Computed values

SrYO4B in Pnma, orthorhombic by HSE -> calculated E_gap 5.9 eV
K4B10O19H4 in C2/c, monoclinic by HSE -> calculated E_gap 7.0 eV
ullmannite-type IrBiSe by GW (G0W0 from r2SCAN) -> calculated E_gap 1.1 eV
NiWP2 in P63/mmc by HSE12s -> calculated E_gap 0.0 eV
HgLaO2Br in P2_1/m, monoclinic by r²SCAN -> calculated E_gap 3.0 eV
LiSrCaMg2ScN4 in P21/m by r²SCAN -> calculated E_gap 2.6 eV
RbCuMgF6 in Imma by r²SCAN -> calculated E_gap 1.7 eV
CsCdInTe3 in C2/c by B3LYP -> calculated E_gap 2.1 eV; vs expt.: band gap = 1.78 eV (monoclinic)
Al3ZnZr2 in R-3m, rhombohedral by r²SCAN -> calculated E_gap 0.0 eV
matlockite-type BaFCl in P4/nmm, (100) surface, 4.4 Å film by HSE -> calculated E_gap 6.7 eV
SnLi2Se3 in Cc, monoclinic by DD-r2SCANH with spin-orbit coupling -> calculated E_gap 2.7 eV
GaBiTeO6 in P312, trigonal by GW (G0W0 from r2SCAN) -> calculated E_gap 4.2 eV; vs expt.: band gap = 3.49 eV (298 K, UV-vis diffuse reflectance)
LaAsS in Pnma, orthorhombic by r²SCAN -> calculated E_gap 0.0 eV
columbite-type magnesium metavanadate by GW (G0W0 from r2SCAN) -> calculated E_gap 3.6 eV
Zn4AuZr in P6/mmm, hexagonal, under biaxial strain of +0.8% in the (11-20) plane by HSE12s+SOC -> calculated E_gap 0.0 eV
Sr3Au2O4 in P21/c by r²SCAN -> calculated E_gap 2.3 eV